Simulation summary

r2SCAN+SOC predicts that Na2LiZnBr5 [Cmc21] has a valence-band spin splitting Δ$_v$ of 0.00 meV, an energy separation of the spin-split conduction bands of 0.00 meV and a conduction band spin splitting parameter α$_c$ of 0.10 eV Å. r2SCAN gives Ti$_4$TaC$_5$ (titanium tantalum carbide) [I4/mmm] a net spin moment of 0.0 Bohr magnetons per atom. r2SCAN with HSE06 band edges gives a missing Ag atom in Ag$_2$Cd$_3$P$_{10}$ (silver cadmium phosphide) [R3m] (position 3a, x/a = 0, y/b = 0, z/c = 0) (remark: further charges may be stable) a (+1/-1) charge transition level above the VBM of 0.36 eV and a (+1/-1) charge transition level below the CBM of 1.16 eV. r2SCAN gives CaSc$_2$Te$_4$ (calcium scandium telluride) [Pnma] a ρ of 5.05 g cm⁻³, a formation energy with respect to competing phases of 30 meV per atom and an atomization energy per atom of 4.30 eV atom⁻¹. HSE06 gives Cs$_2$KLuAs$_2$ (cesium potassium lutetium arsenide) [Ibam] a computed lowest direct bandgap of 1.80 eV and a computed SOC-corrected band gap of 1.79 eV. MACE-MPA-0 (machine-learned potential) predicts that Mn6SSe2Te3 [Pm] (remark: not the ground state) has an enthalpy of formation of -0.3 eV atom⁻¹. r2SCAN+rVV10 predicts that Rb$_2$SrGeBr$_6$ [P2$_1$/c] has a magnitude of e²qQ/h at the Sr site of 5.65 MHz, a highest zero-field quadrupole resonance frequency of the Sr nuclei of 0.929 MHz, a principal EFG component V$_{zz}$ at the Ge site of 0.66 ×10²¹ V/m², an EFG asymmetry parameter η at the Ge site of 0.17, a magnitude of e²qQ/h at the Ge site of 3.11 MHz and a highest zero-field quadrupole resonance frequency of the Ge nuclei of 0.517 MHz. r2SCAN predicts that the (100) surface of Nb3Al2C [P4132] (ending in half a plane of NbC over Al) has a Δz of surface Nb (positive away from the slab center) of -0.29 Å and a Δz of surface C (positive away from the slab center) of -0.86 Å. r2SCAN gives laurionite-type lead hydroxide iodide a frequency of the highest phonon mode of 3724 cm⁻¹, a highest zone-centre LO frequency of 3724 cm⁻¹, an average phonon frequency of 515 cm⁻¹, a Debye temp. (from avg. phonon frequency) of 988 K, a widest gap in the phonon density of states of 3031 cm⁻¹ and a ZPE of 95.8 meV per atom. r2SCAN gives Ni$_4$Co$_4$RhS$_8$ (nickel cobalt rhodium sulfide) [F-43m] a ρ of 5.57 g cm⁻³, a formation energy with respect to competing phases of 3 meV per atom, an atomization energy per atom of 4.41 eV atom⁻¹ and an electronic density of states at the Fermi level N(E$_F$) of 0.50 per eV per atom. r2SCAN gives CuWO$_3$F$_2$ [P2$_1$/m] (absolute temperature 300 K) a 50% quantile of the κ$_L$-weighted phonon frequency distribution for a 100 nm grain size of 77 cm⁻¹ and a 90% quantile of the κ$_L$-weighted phonon frequency distribution for a 100 nm grain size of 390 cm⁻¹. r2SCAN predicts that Ca4AuInN2 [Amm2] (remark: metallic, and in good metals electrons carry most of the heat) has a ratio of bulk modulus to shear modulus of 2.13, a longitudinal wave speed c$_L$ of 4.21 km s⁻¹, a shear-wave speed c$_s$ of 2.26 km s⁻¹, an average sound velocity of 2.53 km s⁻¹, a Θ$_D$ of 273 K and a minimal lattice thermal conductivity (k$_{min}$) of 0.64 W/m·K. As measured, HfAl3 (I4/mmm) has a formation enthalpy of -148 kJ/mol (at 300 K, by direct drop calorimetry). r2SCAN predicts that D023 hafnium trialuminide [I4/mmm] has an enthalpy of formation of -0.4 eV atom⁻¹. r2SCAN gives V$_3$MnFe$_2$ intermetallic [P4/mmm] a d ln μ/d ln V of the magnetic moment μ of 1.57 and a bulk modulus of 114 GPa. r2SCAN gives Co4IrPt4 [I4/mmm] an average volume per atom of 14 Å³ per atom. HSE06 gives the (101) face of Ca$_4$InSb (calcium indium antimonide) [P4/mmm] (4.3 Å thick film) a computed minimum vertical band gap of 0.468 eV.